DFT results

Neutral V_La in tetragonal PtLaMgGe2 (space group I-4m2) (supercell size: 25 atoms, reference: pure elements) was studied in r²SCAN+SOC, where its energy of formation equals 4.45 eV.

Within PET-OMat-S (machine-learned potential), orthorhombic Ga3BNAs3 (space group Pmm2) is found to have a lowest optical-branch frequency at the BZ center (negative for an imaginary mode) of 60.39 cm-1.

tetragonal PtMgTeO6 (space group P42nm) was studied in r2SCAN, where its DOS effective mass m_d* of the conduction band equals 0.60 m_0, its effective density of states in the conduction band at 300 K equals 1.2e+19 cm⁻³, its CB1–CB2 separation equals 0.32 eV, its hole effective mass equals 4.1 m_0, its hole density-of-states effective mass equals 4.3 m_0 and its effective density of states in the valence band at 300 K equals 2.2e+20 cm⁻³.

Within vdW-DF3-opt2, laitakarite (Bi4Se3) is found to have an atomic volume of 30.5 Å^3/atom. Measurements on it find a volume of 30.08 Å³/atom (diffraction).

rhombohedral Y8GeP3Se4 (space group R-3m) was studied in r2SCAN, where its ΔH_f equals -1.95 eV atom⁻¹.

Mo3ReO12 (space group P21) (no spin) was studied in r²SCAN+U, where its D_calc equals 5.18 g/cc and its DOS at the Fermi level equals 0.133 per eV per atom.

Within r2SCAN, cubic Y6Al2CH (space group Fm-3m) is found to have a bulk modulus of 64 GPa.

Within r2SCAN, FePd (space group P21/m) is found to have a D_calc of 9.74 g/cc, a ΔE vs. competing phases of 43 meV atom⁻¹, an atomisation energy per atom of 4.46 eV atom⁻¹ and a DOS at the Fermi level of 0.54 per eV per atom.

Within r2SCAN, orthorhombic Al4AuLa (space group Cmcm) is found to have an interband imaginary permittivity ε″ at 3 eV of 16 and an interband imaginary permittivity ε″ at 5 eV of 7.0.

triclinic IrPb2Br8 (space group P-1) was studied in r²SCAN+rVV10, where its atomic volume equals 32.4 Å^3/atom.

Within r2SCAN, BaIr2BP (space group I4mm) is found to have a L* of 67, a CIE a* of 4, a yellowness (b*) of 3 and a C* value in CIELAB color space of 5.

Within r2SCAN, orthorhombic CdCoCe (space group Cmcm) is found to have an intraband plasma frequency of 3.60 eV, a root-mean-square Fermi velocity of 4.09 ×10⁵ m/s, a product of electrical resistivity ρ and carrier mean free path λ of 16.3 ×10⁻¹⁶ Ω m², a lowest plasma frequency ω_p of 1.36 eV, a maximum plasma energy ħω_p of 4.40 eV and a ρ_0λ along the best axis of 10.8 ×10⁻¹⁶ Ω m².

hexagonal CdRbSb (space group P63/mmc) was studied in r²SCAN+rVV10, where its DOS effective mass m_d* of the conduction band equals 0.082 m_0, its effective density of states in the conduction band at 300 K equals 5.9e+17 cm⁻³, its CB1–CB2 separation equals 0.10 eV, its hole effective mass equals 0.32 m_0, its hole density-of-states effective mass equals 0.83 m_0 and its effective density of states in the valence band at 300 K equals 1.9e+19 cm⁻³.

monoclinic ZrHfMg2 (space group P21/m) was studied in r2SCAN, where its Hf 5d projected DOS at the Fermi level (states/eV per Hf atom) equals 0.78 and its Zr 4d projected DOS at the Fermi level (states/eV per Zr atom) equals 0.87.

BaMgAg2Al (space group I-4m2) (+1% uniaxial strain along [110]) was studied in HSE06, where its D(E) averaged from about 0.2 eV below to about 0.2 eV above E_F equals 0.424 states/eV per atom.

V_H in monoclinic KZrHP2O8 (space group P2/c) was studied in HSE06, where its (0/+) charge transition level above the VBM equals 1.30 eV, its (0/+) charge transition level below the CBM equals 4.87 eV, its (−/0) charge transition level above the VBM equals 1.37 eV and its (−/0) charge transition level below the CBM equals 4.81 eV.

Within r²SCAN+U, monoclinic FeCuAgO4 (space group C2/m) is found to have an atomic volume of 11.7 Å^3/atom.

Within r2SCAN, CaSi on InAlP2(001) is found to have an energy per unit interface area of -0.43 J/m².

wolframite-type TaScO4 was studied in HSE06+BSE, where its E_B of the lowest-lying direct exciton equals 0.678 eV, its energy of the first bright exciton equals 5.268 eV and its refractive index n at 589 nm with electron-hole interaction equals 2.266.

Within r2SCAN, tetragonal GaNi9Ge2 (space group P4/mmm) is found to have a Ni–Ge nearest-neighbor distance of 2.49 Å, a first-neighbor distance r(Ni–Ni) of 2.49 Å and a Ni–Ga nearest-neighbor distance of 2.50 Å.

Within r2SCAN, LaIr2GeP (space group P4/nmm) is found to have an optical absorption per unit volume of a small spherical particle in water between 400 and 700 nm of 15 μm²/μm³ and an optical absorption per unit volume of a small spherical particle in water between 700 and 1350 nm of 6.2 μm²/μm³.

Within r²SCAN+rVV10, tetragonal BiRuV (space group P4/nmm) is found to have a L* of 80, a CIE a* of -1, a yellowness (b*) of -2 and a C* value in CIELAB color space of 2.

Within PBEsol, triclinic SnHf2STe3Se2 (space group P1) (remark: doubtful: it includes the strain energy of another functional's geometry) is found to have an enthalpy of mixing ΔH_mix from the Cm end members Hf2SnSSe5 and Hf2SnSTe5 of 10.22 meV atom⁻¹.

Within r²SCAN+rVV10, amorphous Zr0.9Ge0.05Te0.05O2 (remark: a learned potential made the glass) is found to have a material density of 5.43 g/cc.